DFT results

Crystal  Symmetry  System  Method  Remark  Result  lab value
Sc2RhIrGa4  Amm2  -  DFT-r2SCAN  -  volume 17 Å^3/atom  -
Nb2Te2S  P21/m  -  DFT-HSE06  -  calculated electronic band gap 0.0 eV  -
monoclinic TaCrC  Cm  -  DFT-r2SCAN  -  mass per unit volume 10.66 g/cc; energy above the convex hull of competing phases 197 meV per atom; E_coh 6.61 eV/atom; N(E_F) 0.32 per eV per atom  -
Li2ZnSnS4  Pc  holes  HSE06+SOC  -  S at carrier concentration 1e+18 cm⁻³ and T = 300 K 549 uV/K; S at carrier concentration 1e+19 cm⁻³ and T = 300 K 355 uV/K; S at carrier concentration 1e+20 cm⁻³ and T = 300 K 186 uV/K; S at carrier concentration 1e+21 cm⁻³ and T = 300 K 77 uV/K  -
tetragonal YTiSi  P4/nmm  -  DFT-r2SCAN  -  volume 21 Å^3/atom  -
KH  Fm-3m  interstitial K  DD-RSH-CAM  -  (+/0) charge transition level above the VBM 6.32 eV; (+/0) charge transition level below the CBM 0.14 eV  -
alpha-NaHg  -  -  DFT-r2SCAN  -  volume 25 Å^3/atom  volume = 25.26 Å³/atom (diffraction)
HfZr3Ti  Cmcm  -  DFT-r2SCAN  -  C44 23.6 GPa; C55 61.6 GPa; C66 37.7 GPa  -
AlInP2 (100) (P-4m2) [zincblende (110)] with a PbZrO3 (001) (Pbam) overlayer  -  -  r2SCAN+rVV10  -  interface separation energy 1.29 J/m^2; shortest interfacial contact distance 1.75 angstrom; interfacial dipole energy -2.34 eV  -
Cs3GeS3  C2/m  -  r2SCAN+rVV10 shifted to the HSE06 gap  -  direct absorption edge (α = 1 μm⁻¹) 3.22 eV; calculated offset of the absorption onset above the band gap 0.12 eV; direct absorption edge (α = 10 μm⁻¹) 3.41 eV; direct contribution to the absorption coefficient at 589 nm 0.00 per μm; limiting efficiency of a 0.5-micrometre-thick solar cell based on the direct absorption spectrum 2.6 %  -
monoclinic Cs2CeCl8  C2/m  -  r2SCAN+rVV10 shifted to the HSE06 gap  -  zero-frequency electronic refractive index 1.75; high-frequency dielectric constant 3.06; real refractive index (589 nm) 1.81; long-wavelength Δn 0.156; birefringence at 589 nm 0.180; Abbe no. 16  -
shortite Na2Ca2(CO3)3  -  -  DFT-r2SCAN  -  conduction-band density-of-states effective mass 0.75 m₀; N_C (300 K) 1.6e+19 cm⁻³; energy offset of the second conduction band from the first 0.55 eV; hole eff. mass 3.0 m₀; effective hole mass for density of states calculations 3.5 m₀; N_V (300 K) 1.6e+20 cm⁻³  -
MgGeN2  R-3m  -  r2SCAN+D3(BJ)  -  calculated direct gap E_g,dir 3.621 eV  MgGeN2 (Pna21): band gap = 4.28 eV (film, optical transmittance)
alpha-GeTe  R3m  -0.5% biaxial strain in the (0001) plane  DFT-HSE06  -  calculated direct gap E_g,dir 1.093 eV  -
Sr2PdCu  R3m  -  SCAN+rVV10  -  density of states within about 0.2 eV of the Fermi energy 0.644 states/eV per atom; average band velocity magnitude at E_F 4.872 10⁵ m/s  -
cubic cesium perchlorate  -  -  DFT-r2SCAN  -  formation enthalpy -0.7 eV/atom  CsClO4 (Pnma): formation enthalpy = -443.1 kJ/mol (298 K)
(110) tetragonal VRh4Pt4 surface  I4/mmm  17.3 Å slab  EV93  -  density of states within about 0.2 eV of the Fermi energy 0.953 states/eV per atom  -
monoclinic Ag2PbAuBr8  P2/m  -  r2SCAN+rVV10  -  D(E_F) 0.46 per eV per atom  -
tetragonal ZrCuP  P4/nmm  -  DFT-r2SCAN  -  Fermi-level DOS projected onto Zr 4d orbitals (per eV per Zr atom) 0.44; Fermi-level DOS projected onto Cu 3d orbitals (per eV per Cu atom) 0.032; Fermi-level DOS projected onto P 3p orbitals (per eV per P atom) 0.044  -
monoclinic GaAl4BN6  Cm  -  DFT-PBEsol  -  calculated direct gap E_g,dir 3.640 eV  -
tetragonal UGeTe  I4/mmm  -  PBEsol+SOC  doubtful  density of states within about 0.2 eV of the Fermi energy 1.791 states/eV per atom; maximum local spin moment 1.283 μB; magnitude of the largest atomic orbital magnetic moment 2.043 μB  ordered moment = 1.5 μB (for U, 4 K, neutron powder diffraction)
triclinic C13H14BrN3O2  P-1  -  r2SCAN+rVV10  -  C24 4.7 GPa; C25 -1.0 GPa; C26 0.8 GPa; C34 0.7 GPa; C35 -2.5 GPa; C36 -1.4 GPa  -
cubic Zr2TcPd  Fm-3m  -  DFT-r2SCAN  -  formation enthalpy -0.6 eV/atom  -
Co3CuAl2  P3m1  -  PET-OMat-S (machine-learned potential)  -  volume 12 Å^3/atom  -
tetragonal B5N2P2As  I-4m2  -  TPSS  doubtful: it includes the strain energy of another functional's geometry  formation enthalpy -0.1 eV/atom  -
Li3AgSi2O6  P21  on the lattice of Li3AgGe2O6  DFT-r2SCAN  -  mean nearest-neighbour distance 1.765 angstrom; mean bond length between the Si site and its 4 nearest neighbours 1.643 angstrom  -
α-BaZn2As2  Pnma  As vacancy, site 4c at 0.35 0.25 0.04, in the growth that favours it most  r2SCAN with HSE06 band edges  further charges may be stable  defect formation energy of the +3 charge state for E_F at the valence band edge 2.02 eV; defect formation energy of the +2 charge state for E_F at the valence band edge 1.67 eV; defect formation energy of the +1 charge state for E_F at the valence band edge 1.48 eV; defect formation energy of the -1 charge state for E_F at the valence band edge 2.65 eV; defect formation energy of the -2 charge state for E_F at the valence band edge 3.27 eV; defect formation energy of the -3 charge state for E_F at the valence band edge 4.18 eV  -
tetragonal BaNiRuAs2  I-4m2  -  r2SCAN+SOC  -  orbital moment per Ni atom (M ∥ a) 0.005 μB; orbital moment per Ru atom (M ∥ a) -0.002 μB  -
V4AlC2As  P-6m2  -  DFT-r2SCAN  -  interband ε_2 at 3 eV 14; interband ε_2 at 5 eV 15  -
orthorhombic Rb2AgSb  Cmcm  121Sb Mössbauer resonance  r2SCAN+rVV10  -  antimony isomer shift referenced to InSb 1.08 mm/s; eQV_zz(Sb) 4.03 mm/s; principal EFG component V_zz at the Sb site -9.20 ×10²¹ V/m²; η_Q(Sb) 0.71  -
Ag3VSeS3  R3m  -  r2SCAN+rVV10  -  1D u_rms(Ag) at 0 K 0.055 angstrom; 1D u_rms(V) at 0 K 0.044 angstrom; 1D u_rms(Se) at 0 K 0.049 angstrom; 1D u_rms(S) at 0 K 0.056 angstrom  -
monoclinic Cs3TmAc2Se6  C2/m  -  DFT-HSE06  4f levels left out  calculated electronic band gap 3.0 eV  -